DFT results

According to PBEsol, orthorhombic PtNiGe2 (Pmc21) has a unit-cell edge length a of 3.562 Å, a unit-cell parameter b of 5.971 Å, a unit cell dimension c of 5.506 Å, a calculated density of 11.31 g/cm3, a mean nearest-neighbor separation of 2.395 Å and a minimum interatomic distance of 2.377 Å. According to PET-MAD-S 1.6 (machine-learned potential), hexagonal TiB2 has an atomic volume of 8.5 Å3/atom. As measured, it has a volume of 8.55 Å³/atom (diffraction). At the r²SCAN+rVV10 level, monoclinic Rb2CuTaSe4 (C2) shows a calculated density of 5.03 g/cm3, a signed distance to the hull of all other phases (positive above) of -7 meV per atom and a cohesive energy E_c of 4.23 eV atom⁻¹. At the r2SCAN level, rhombohedral Tl2Hg(SeO3)2 (R-3m) shows a calculated density of 7.48 g/cm3, a signed distance to the hull of all other phases (positive above) of 3 meV per atom and a cohesive energy E_c of 3.24 eV atom⁻¹. At the r²SCAN+rVV10 level, orthorhombic SrPdTl2 (Cmcm) shows a net magnetic moment μ of 0.00 μ_B/atom. At the r2SCAN level, rhombohedral La3URu3 (R3c) shows a signed spin polarisation of the current (majority +, minority −) of 0.0 %, a lowest plasma frequency ω_p along any direction of 1.43 eV, an ω_p (maximum over directions) of 1.95 eV, a bulk resistivity times mean free path, ρ_0λ of 42.5 10⁻¹⁶ Ω m², a product of bulk resistivity and mean free path along the most favourable axis of 30.8 10⁻¹⁶ Ω m² and a (ρλ)_max (worst axis) of 52.5 10⁻¹⁶ Ω m². According to PBEsol on HSE06 bands + spin-orbit coupling, AlSb (at a pressure of 0.5 GPa) has an electron mobility averaged over all directions at 300 K of 344.7 cm²/(V s) and a μ_h (300 K, directional average) of 475.8 cm²/(V s). Experimentally, AlSb (ZnS type, F-43m) at ambient pressure has an electron mobility of 200 cm²/(V s). Experimentally, AlSb (zincblende, F-43m) at ambient pressure has a hole mobility of 400 cm²/(V s) (300 K). At the r²SCAN+rVV10 level, rhombohedral Cs2PbBi2Te5 (R-3m) shows a formation energy of -0.69 eV atom⁻¹.